r2SCAN+D4 gives Au1 Ir1 Te4 (space group P-3m1) a volume per atom of 25 Å^3/atom.
GGA-PBEsol gives rock-salt SrO (space group Fm-3m) (-1% biaxial strain in the (111) plane) a volume per atom of 17 Å^3/atom. Experimentally, unstrained SrO (Fm-3m) has a volume of 17.01 Å³/atom (diffraction).